Crystal	Symmetry	System	Theory	Remark	Result	observed
CsSb(PO4)2	P-3	electrons as charge carriers	HSE06 + spin-orbit coupling	-	thermoelectric power at 600 K and a carrier density of 1e+18 cm⁻³ -595 uV/K; thermoelectric power at 600 K and a carrier density of 1e+19 cm⁻³ -398 uV/K; thermoelectric power at 600 K and a carrier density of 1e+20 cm⁻³ -208 uV/K; thermoelectric power at 600 K and a carrier density of 1e+21 cm⁻³ -50 uV/K	-
Cu3Ni	Pm-3m	lattice parameters set to Cu3Al values	PBEsol+DMFT	-	largest paramagnetic-state d-shell local moment at long times 0.244 μ_B; instantaneous d-shell moment (maximum over sites) 0.977 μ_B; quasiparticle mass renormalization 1.437	-
Cs2GeB4S9	C2	-	r²SCAN+rVV10	-	electron effective mass at 9° from the normal to the bc plane 0.66 mₑ; electron mass parallel to the b-axis 1.1 mₑ; me* (9° from [001]) 5.8 mₑ	-
Cd2Sn2AsP3	C2	-	r²SCAN+rVV10	-	bulk modulus 65 GPa	-
Cs2PbCl2At2(100)	I4/mmm	8.5 Å thick film	PBEsol	-	conduction band minimum below the vacuum level 2.81 eV	-
Sc3FeC4 on Si(001)	-	-	r²SCAN with HSE06 band edges	this method failed its lab check	Schottky barrier to the conduction band 0.19 eV; Schottky barrier to the valence band 0.93 eV	-
BaCa2MgSi2O8	P-3	-	diffusion Monte Carlo on cohesion (with LDA's fixed nodes)	-	cohesive energy E_coh from diffusion quantum Monte Carlo 6.04 eV per atom	-
KAgO	I4/mmm	interstitial Ag	r²SCAN with HSE06 band edges	-	full width at half maximum of the emission band at 300 K for electron capture at charge +1 0.30 eV	-
SrPdAg4	F-43m	-	r2SCAN	-	reflectivity at 450 nm 50 %; reflectivity at 550 nm 63 %; reflectivity at 633 nm 69 %; reflectivity at 650 nm 70 %	-
calcium hydroxide (Ca(OH)2)	P-3m1	-	r²SCAN+rVV10	-	E_f -2.05 eV per atom	formation enthalpy = -986.1 kJ/mol (298.15 K, assessed experimental reference value)
BaTiAs2	P21/m	-	r2SCAN	-	volumetric mass density 5.12 g/cm^3; formation energy with respect to competing phases 94 meV/atom; atomization energy per atom 4.22 eV per atom	-
BeGeAs2(010)	Pmc21	-	r2SCAN	-	E_vac − E_VBM 5.10 eV	-
Mg6In2Ga	P-62m	V_Mg[0] (13-fold site), supercell of 27 atoms	r2SCAN	-	average outward relaxation of the first-neighbor shell around the defect -0.050 Å; maximum host-atom displacement 0.143 Å	-
AgCuPuS3	P-1	-	HSE06	-	calculated band gap in one spin channel 2.93 eV	-
alpha-potassium alanate	-	-	r2SCAN	-	highest polar LO phonon frequency 1849 cm⁻¹	-
InAl3N4	Cm	Mg_In	HSE06	further charges may be stable	(-/0) acceptor level above the valence band 0.54 eV; (-/0) acceptor level below the conduction band 2.97 eV	-